Calculations on O'3-sodium nickelate (space group C2/m) with r2SCAN+U yield a theoretical density of 4.80 g/cm^3 and an energy relative to competing phases of -39 meV per atom. Experiment gives it a density of 4.72 g/cm³ (monoclinic low-temperature form).
With r2SCAN meta-GGA, we obtain for ScInN2 (space group R3m) (under biaxial strain of +0.8% in the (0001) plane) a theoretical direct gap E_g,dir of 1.716 eV.
Calculations on O3-NaScO2 (space group R-3m) with DFT (PBE) yield a theoretical smallest direct gap of 4.67 eV.
Calculations on altaite (lead(II) telluride) (under biaxial strain of +1.5% in the (001) plane) with PW91 yield a theoretical energy gap of 0.76 eV. Experiment gives unstrained PbTe (rock salt, Fm-3m) a band gap of 0.19 eV (4 K, earlier experiment).
Calculations on AuCu3-type YSn3 (space group Pm-3m) with PET-OMAD-S (machine-learned potential) yield a volume per atom of 25.1 Å3/atom.
Calculations on HgZnTe2 (space group P-4m2) (under biaxial strain of -1.5% in the (110) plane) with PET-OMat-S (machine-learned potential) yield an E_strain of 2.140 meV per atom and a mean biaxial stress (tension positive) of -0.707 GPa.
Calculations on CsNaLi3Cl5 (space group Pm) with r2SCAN meta-GGA (remark: without LO-TO splitting) yield a top zone-centre optical mode of 402 cm⁻¹.
With DFT (PBEsol), we obtain for MgZnSe2 (space group P3m1) (remark: without LO-TO splitting) a top zone-centre optical mode of 292 cm⁻¹.
With DFT (PBEsol), we obtain for dhcp elemental silver a direction-averaged ρλ of 8.528 10⁻¹⁶ Ω m², an in-plane ρ_0 × λ (⊥ c) of 8.411 10⁻¹⁶ Ω m², a ρ × λ parallel to the c axis of 8.773 10⁻¹⁶ Ω m², a ν_VRH of 0.364, a longitudinal wave velocity of the polycrystalline aggregate of 3.930 km s⁻¹ and an aggregate shear-wave velocity V_S of 1.815 km s⁻¹. Experiment gives Ag (Fm-3m) a longitudinal speed of sound of 3.7 km/s (isotropic material) and a transverse speed of sound of 1.59 km/s (polycrystal, 293 K). Experiment gives Ag (fcc, Fm-3m) a Poisson's ratio of 0.37.
With MACE-MPA-0 (machine-learned potential), we obtain for Ga3Sc2AlPN5 (space group P3) a volume per atom of 13.5 Å3/atom.
Calculations on Al2PAs (space group Pm) with DFT (PBEsol) yield a ⟨d⟩ from the Al site to its 4 NNs of 2.413 Å.
Calculations on zinc-blende aluminium arsenide with DFT (PBEsol) yield a hole effective mass m_h* harmonically averaged over directions of 0.231 mₑ.
Calculations on zinc-blende cadmium(II) telluride (under biaxial strain of -0.5% in the (001) plane) with HSE06@PBE yield a theoretical direct gap E_g,dir of 1.442 eV. As measured, unstrained CdTe (zincblende, F-43m) has a band gap of 1.43 eV (298 K).
Calculations on SrGaSi (space group Pmma) (1/1 superlattice) with DFT (PBEsol) yield a ΔE_f of -0.45 eV atom⁻¹.
With DFT (PBEsol), we obtain for ZrCO4 (space group I41/amd) (on the lattice of ZrSiO4) a theoretical energy gap of 3.25 eV.
Calculations on ZrTa3C4 (space group Pm-3m) with PET-OMAD-S (machine-learned potential) yield a ΔE_f of -0.77 eV atom⁻¹.
Calculations on Bi2Si2O7 (space group P-1) with DD-r2SCANH with spin-orbit coupling yield a minimum direct energy gap less the fundamental gap with the dielectric-dependent hybrid DD-r²SCANH of 0.04 eV.
With HSE06 hybrid DFT, we obtain for Nb2O5 (space group C2) a theoretical smallest direct gap of 3.90 eV and a theoretical density of 4.62 g/cm^3. Experiment gives Nb2O5 (orthorhombic T-phase, Pbam) a band gap of 3.42 eV (powder, UV-vis spectroscopy). Experiment gives Nb2O5 (phase not stated) a density of 4.55 g/cm³.
With r2SCAN meta-GGA, we obtain for Mg5Ir2Pt (space group P4/mmm) a theoretical density of 8.93 g/cm^3, an energy relative to competing phases of 53 meV per atom, an atomisation energy per atom of 4.01 eV atom⁻¹ and a density of states at the Fermi energy of 0.34 per eV per atom.
With HSE06 hybrid DFT, we obtain for TlScZr2S6 (space group P63/mcm) a theoretical energy gap of 1.85 eV.
Calculations on MnFeSb2 (space group P-3m1) with r2SCAN meta-GGA yield a ΔE_f of -0.04 eV atom⁻¹.
With r2SCAN meta-GGA, we obtain for BeB3 (space group Ima2) a theoretical density of 2.06 g/cm^3, an energy relative to competing phases of 269 meV per atom, an atomisation energy per atom of 5.42 eV atom⁻¹ and a density of states at the Fermi energy of 0.12 per eV per atom.
With a learned potential, on a structure that the potential relaxed and DFT didn't, we obtain for Na3BiF6 (space group P-6m2) a V_MLIP (MLIP-relaxed geometry, not DFT-relaxed) of 13.91 Å3/atom, an E_f (MLIP energy and geometry, not DFT-relaxed) of -2.663 eV atom⁻¹ and a machine-learned force field energy above the hull of competing phases (MLFF-optimised geometry, not optimised by DFT) of 88 meV per atom.
With PET-OMat-S (machine-learned potential), we obtain for PtSnO2 (space group R-3m) a volume per atom of 15.1 Å3/atom.